DFT results

According to r2SCAN, NiRhZnIn intermetallic in Pmmm has a spectral width of the hyperbolic regime of 0.00 eV and a mean ε2 over 800–2500 nm (interband only, no Drude term) of 35.
At the r2SCAN level, MnFe15 in Pm-3m shows a ZPE-induced relative change in equilibrium volume of 0.64 % of volume, a volume V at T = 300 K of 11.93 Å^3/atom, a ρ(300 K) of 7.76 g cm⁻³, a static bulk modulus of 157 GPa, a bulk modulus K at T = 0 K of 153 GPa and a bulk modulus K at T = 300 K of 148 GPa.
According to r2SCAN+rVV10, a (1 1 0)-oriented surface of La₃MgO (lanthanum magnesium oxide) in Pm3̄m (outermost layer half a plane of La, subsurface LaMgO) has a mean tensile surface stress (τ11 + τ22)/2 of 0.5 N/m.
At the r2SCAN+rVV10 level, MgHBr in Pbca shows a minimum Mg–H interatomic distance of 1.90 Å and a minimum Mg–Br interatomic distance of 2.69 Å.
At the PBEsol level, a (0 2 1)-oriented surface of Pr₂Rh₂Cu intermetallic in Cmce shows a surface formation energy of 1.30 J m⁻².
At the r2SCAN level, Y₂Si₃O₃N₄ in P4̄2₁m shows a one-dimensional rms displacement of Y atoms at 298 K of 0.069 Å, a one-dimensional rms displacement of Si atoms at 298 K of 0.056 Å, a one-dimensional rms displacement of O atoms at 298 K of 0.076 Å and a one-dimensional rms displacement of N atoms at 298 K of 0.077 Å.
According to PBEsol, A15 Nb₃Pt (-1% biaxial strain parallel to (110)) has a volume of 16.7 Å^3/atom. Measurements on unstrained Nb3Pt (Pm-3n) find a volume of 17.13 Å³/atom (diffraction).
According to r2SCAN, Hf6Rh7Ga16 in Fm-3m has a real permittivity ε′ at 633 nm of 10 and an imaginary dielectric function ε2(633 nm) of 20.